According to r2SCAN, Sr3BiNiO6 [C2/c] has a maximum atom-resolved spin moment of 1.060 μ_B.
At the r2SCAN level, CN₇Si₆ [P1] (pair in the close arrangement) shows a maximum atom-resolved spin moment of 0.441 μ_B.
According to vdW-DF, the point defect Vac_Na⁰ in CdCl₈Na₆ [Fm3̄m] (30-atom host supercell) has a maximum atom-resolved spin moment of 0.122 μ_B.
At the HSEsol level, Cl₂CrGaS₂ [Pmm2] (fixed CrGaS₂Br₂ cell) shows a maximum atom-resolved spin moment of 3.077 μ_B.
At the PBEsol level, the point defect Te_Cl in ClIRb₂ [P4/mmm] (substitution level 1/8) (remark: doubtful) shows a maximum atom-resolved spin moment of 0.306 μ_B.
At the LDA level, CsMnSb [P4/nmm] shows a maximum atom-resolved spin moment of 3.600 μ_B. When it is measured, the ordered moment is 4.31 μB (powder, for Mn, 10 K, neutron diffraction).
At the mBJ level, NiO₃Zr [R3c] shows a maximum atom-resolved spin moment of 1.761 μ_B.
According to HSE06, a freestanding sheet of NiBr₂ (nickel dibromide) has a maximum atom-resolved spin moment of 1.538 μ_B.
At the PBEsol level, Gd2AlGaO6 [Cm] shows a maximum atom-resolved spin moment of 6.691 μ_B.
At the LDA level, Pr2TiAlO6 [R-3] shows a maximum atom-resolved spin moment of 2.176 μ_B.
At the PBE+U level, Bi₂Fe₂Ni₂O₉ [P2₁/c] shows a maximum atom-resolved spin moment of 4.270 μ_B.
According to r2SCAN, FeLiNaO₂ [Cmc2₁] has a maximum atom-resolved spin moment of 3.590 μ_B.
At the PBE+U level, F₂MnO₃W [Cmcm] shows a maximum atom-resolved spin moment of 4.650 μ_B.
At the PBE+U level, AgLi₂O₃V [P4₂/mnm] shows a maximum atom-resolved spin moment of 1.450 μ_B.
According to PW91, TiNiSn [F-43m] (on the lattice of HfNiSn) has a maximum atom-resolved spin moment of 0.000 μ_B.
According to PBE0, Mn2P2S3Se3 [Cm] (-0.5% biaxial strain in the (001) plane) has a maximum atom-resolved spin moment of 4.440 μ_B. As measured, unstrained MnPS1.5Se1.5 (alloy, layered rhombohedral, MnPSe3 type, R-3) has an ordered moment of 4.37 μB (for Mn, 15 K, neutron magnetic PDF).
At the r2SCAN level, alpha-TiCl3 [R-3] shows a maximum atom-resolved spin moment of 0.866 μ_B.
At the PBE+U level, CoNb₂O₆ (cobalt(II) niobate) [P4₂/mnm] shows a maximum atom-resolved spin moment of 2.638 μ_B.
According to LDA, Br₄CuK₂ [P4/mmm] (fixed K₂PdBr₄ cell) has a maximum atom-resolved spin moment of 0.000 μ_B.
At the r2SCAN level, F₁₁FeHf₂Na [C2/m] shows a maximum atom-resolved spin moment of 3.730 μ_B.
At the r2SCAN+rVV10 level, NiWO₄ (nickel(II) tungstate) [P2/c] ([100] axis strained by +3%, remaining dimensions unchanged) (remark: not the ground state) shows a maximum atom-resolved spin moment of 1.662 μ_B. In experiments on unstrained NiWO4 (P2/c), the ordered moment is 2.25 μB (single crystal, for Ni, single-crystal neutron diffraction).
According to r2SCAN, InBiCr2O6 [R3] has a maximum atom-resolved spin moment of 2.909 μ_B.
At the rSCAN level, CeCl₆La [P6̄] shows a maximum atom-resolved spin moment of 0.980 μ_B.
According to r2SCAN, Ba₂FeTaO₆ (barium iron tantalate) [P4/mmm] has a maximum atom-resolved spin moment of 3.986 μ_B.